r2SCAN+rVV10 run on P42/n Nb3Si(100) on P63/mmc Ru(10-11) finished: ideal work of separation (W_sep) = 5.03 J/m², smallest cross-interface atomic separation = 2.36 Å, contact potential = -1.33 eV
DFT (r2SCAN) run on Ca3Pd2Ge4 (space group C2/m) finished: ΔEf = -0.73 eV/atom
DFT (r2SCAN) run on rhombohedral trizinc tellurate (space group R3̄) finished: elastic stiffness constant C11 = 214 GPa, elastic stiffness constant C12 = 122 GPa, elastic stiffness constant C13 = 97.6 GPa, elastic stiffness constant C33 = 186 GPa, elastic stiffness constant C44 = 60.1 GPa, elastic stiffness constant C14 = -13.7 GPa
DFT (r2SCAN) run on orthorhombic Fe₅Ir₆Ga (space group Cmmm) finished: Drude plasma frequency = 1.37 eV, rms Fermi velocity ⟨v_F²⟩^(1/2) = 2.00 ×10⁵ m/s, ρ·λ = 65.9 ×10⁻¹⁶ Ω m², plasma frequency along the direction where it is lowest = 1.30 eV, maximum plasma frequency = 1.44 eV, figure of merit ρλ along the optimal transport axis = 62.1 ×10⁻¹⁶ Ω m²
DFT (r2SCAN) run on rhombohedral RhIr (space group R3̄m) finished: density of states at the Fermi level = 1.06 per eV per atom
r2SCAN+rVV10 run on SrCu₂O₂(100) on MgPdF₆(011̄2) finished: ideal work of separation (W_sep) = 1.92 J/m², smallest cross-interface atomic separation = 1.90 Å, dipole-induced potential shift at the interface = -3.70 eV
HISS run on InNbO4 (space group Cmcm) finished: calculated bandgap energy = 5.76 eV
r2SCAN with spin–orbit coupling run on wurtzite cadmium monosulfide (space group P6₃mc) finished: undoped electrical conductivity over relaxation time at 900 K = 0.00022 ×10¹⁸ per Ω m s
DFT (PBEsol) run on NiAgBi4 (space group P4/mmm) (remark: without LO-TO splitting) finished: highest-frequency Γ mode without LO–TO splitting = 116 1/cm
DFT (r2SCAN) run on monoclinic SrGa₄Sn₂ (space group C2/c) finished: ⟨q_Bader⟩(Sr) = 1.33 e, ⟨q_Bader⟩(Ga) = -0.25 e, ⟨q_Bader⟩(Sn) = -0.16 e
rev-vdW-DF2 run on orthorhombic Ba₃P₃O₁₀Cl (space group Pca2₁) finished: cell length a = 14.230 Å, unit-cell edge length b = 5.586 Å, lattice parameter c = 14.201 Å; vs lab value: a = 14.277, b = 5.597, c = 14.159 Å (293 K, diffraction, on the paper's own axes)
DFT (r2SCAN) run on trigonal PtRhSbO₆ (space group P3̄1c) finished: m*_DOS (electrons) = 5.7 m_e, effective density of states at the conduction band edge at 300 K = 3.4e+20 cm^-3, energy separation to the next conduction band = 0.00 eV, effective mass (holes) = 2.4 m_e, mh* (DOS) = 3.6 m_e, hole effective density of states (Nv) at 300 K = 1.7e+20 cm^-3
DFT (r2SCAN) run on hexagonal Ti₅CSb₃ (space group P6₃/mcm) finished: ħω_p (intraband, unscreened) = 2.00 eV, smallest principal Drude plasma energy ħω_p = 1.79 eV, lowest volume plasmon energy Ep = 17.40 eV, absorptance averaged over the solar spectrum in the opaque limit = 47 %, visible light transmission (VLT) through a 10 nm film = 22 %, hyperbolic window width = 0.00 eV
r2SCAN+rVV10 run on trigonal Ta₂WTe₄Se₂ (space group P3m1) finished: calculated band gap with SOC = 0.00 eV
DFT (r2SCAN) run on Ta2Nb2C5 (space group Cm), -2.4% biaxial strain in the (001) plane finished: mean atomic volume = 11.7 Å³/atom
r2SCAN with HSE06 band edges run on hexagonal AgCuAl₂O₄ (space group P6̄m2), Er dopant on an Ag site (remark: further charges may be stable) finished: ZPL position for electron capture by a center of charge +2 = 1.24 eV, Franck-Condon shift dFC for capture of an electron by a center of charge +2 = 0.28 eV, mean phonon energy ħω for electron capture at q = +2 = 86 meV, Huang–Rhys factor (lower bound) for electron capture in the +2 charge state = 3.3, classical activation energy for non-radiative electron capture by a centre of charge +2 = 0.82 eV, vertical emission energy for radiative electron capture by the +2 state = 0.96 eV